DFT results

r2SCAN meta-GGA predicts that CaRuO4 (I41/amd) (-2% biaxial strain in the (001) plane) has a calculated minimum direct band gap of 1.159 eV.

HSE06 hybrid DFT gives Cs2HfBr5I (I4mm) (+1% uniaxial strain along [110]) a calculated minimum direct band gap of 3.820 eV.

HSE06 hybrid DFT predicts that Cu2CdSiS4 (I-42m) has a calculated minimum direct band gap of 2.244 eV. When Cu2CdSiS4 (orthorhombic, Pmn21) is measured, the band gap is 2.45 eV.

PBE0 gives germanium monohydride (GeH) (R-3m) a calculated minimum direct band gap of 2.437 eV.

GW (G0W0@HSE06) predicts that Ag2InGaTe4 (I-4) has a calculated minimum direct band gap of 1.344 eV. As measured, AgGa0.5In0.5Te2 (alloy, I-42d) has a band gap of 1.16 eV (film, 295 K, optical absorption edge).

rVV10 gives tetrabromosilane (SiBr4) (C2/c) (at 8 GPa) a calculated minimum direct band gap of 3.583 eV.

DFT-LDA predicts that Mg5HgS4Se2 (P3m1) (-1.5% biaxial strain in the (11-20) plane) has a calculated minimum direct band gap of 1.130 eV.

HISS predicts that CdZn3Ge2O8 (R-3m) (on the lattice of CdZn3Sn2O8) has a calculated minimum direct band gap of 3.353 eV.

HSE06+D3(BJ) gives selenium trioxide (SeO3) (P-421c) (at 6 GPa) a calculated minimum direct band gap of 4.282 eV.

HSE06 hybrid DFT predicts that GaBAs2 (P-4m2) has a calculated minimum direct band gap of 1.417 eV.

LAK predicts that cadmium cyanamide (CdCN2) (P63/mmc) has a calculated minimum direct band gap of 2.792 eV.

r2SCAN meta-GGA predicts that MgBeGeSiAs4 (I-4) has a calculated minimum direct band gap of 1.544 eV.